1. La8ZnAl2 (Immm, no. 71): DFT (r2SCAN) La–La nearest-neighbor distance 2.90 Å, distance between the nearest lanthanum and aluminum atoms 3.31 Å, distance between the nearest lanthanum and zinc atoms 3.34 Å
2. sphalerite-type cadmium(II) selenide, +1.5% strain applied along the [110] axis: DFT (r2SCAN) V/N 29.0 Å³ per atom; vs observed: unstrained CdSe (P63mc): volume = 28.05 Å³/atom (diffraction)
3. ordered In0.25Al0.75As0.5Sb0.5 (R3m, no. 160), ε_biax = +3% in the (0001) plane: DFT (LDA) V/N 27.8 Å³ per atom
4. In2Al2N3P (Cm, no. 8), +0.5% strain applied along the [001] axis: PET-OMat-S+D3(BJ) (machine-learned potential) V/N 15.1 Å³ per atom
5. Ta2C(01-11) on a Pd2Si(11-21) substrate: r²SCAN+rVV10 work of separation (WoS) 3.53 J/m2, shortest film–substrate distance 1.98 Å, contact potential V_c -0.50 eV
6. FrLuZnTe3 (Cmcm, no. 63): r²SCAN+rVV10 E_f -1.23 eV per atom
7. perovskite CaZrS3 (Pnma), at 600 K: DFT (r2SCAN) median phonon mean free path for heat conduction 9.2 nm, v_median of heat-carrying phonons 2.7 km/s, median lifetime of the phonons responsible for heat conduction 2.6 ps
8. amorphous Hf0.5Ti0.5O1.71N0.19 on GaN: r²SCAN with hybrid band edges (remark: a learned potential made the glass) ΔE_v (barrier for holes from GaN into Hf0.5Ti0.5O1.71N0.19) 0.324 eV
9. ZrPtGa (P-62c, no. 190): DFT (r2SCAN) perceptual lightness L* 80, CIE 1976 a* coordinate -5, b* 6, chroma C* 7
10. Zr5Te6 (P-3m1, no. 164), 600 K: r²SCAN+rVV10 median phonon mean free path for heat conduction 8.1 nm, v_median of heat-carrying phonons 2.1 km/s, median lifetime of the phonons responsible for heat conduction 3.2 ps
11. tetragonal strontium hafnium oxide: GW (G₀W₀@r²SCAN) theoretical minimum direct band gap 6.47 eV, QP renormalization factor Z_VBM 0.77, Z_CBM 0.83, theoretical E_g (with SOC) 6.30 eV, theoretical minimum direct band gap with spin-orbit coupling 6.33 eV; vs observed: SrHfO3 (Pnma): band gap = 6.1 eV (film, spectroscopic ellipsometry); SrHfO3 (cubic perovskite, Pm-3m): band gap = 6.1 eV
12. YBi3V4O16 (C222): DFT (r2SCAN) electron Fröhlich coupling constant 5.83, Fröhlich polaron coupling constant for holes 4.16, binding energy of the hole polaron 213 meV, effective longitudinal optical phonon frequency 49 meV
13. 3R-CaGe2 (R-3m): MACE-MPA-0 (machine-learned potential) Voigt–Reuss–Hill shear modulus 35.81 GPa, polycrystalline Young's modulus (Hill) 88.65 GPa, C11 97.25 GPa, C12 29.59 GPa, C13 32.01 GPa, C33 130.7 GPa
14. Sr2Pt4AgGa3 (P-4m2): DFT (r2SCAN) optical dielectric constant (real part, 633 nm) -6.4, imaginary part of the dielectric constant at a wavelength of 633 nm 13
15. Ti3V3Pt2 (Pmm2, no. 25): DFT (r2SCAN) largest sphere-integrated spin magnetisation 0.92 μB
16. Mo(100) on a TiO2(100) (P42/mnm) substrate: r²SCAN+rVV10 (remark: this method failed a lab check: work of separation) work of separation (WoS) 2.05 J/m2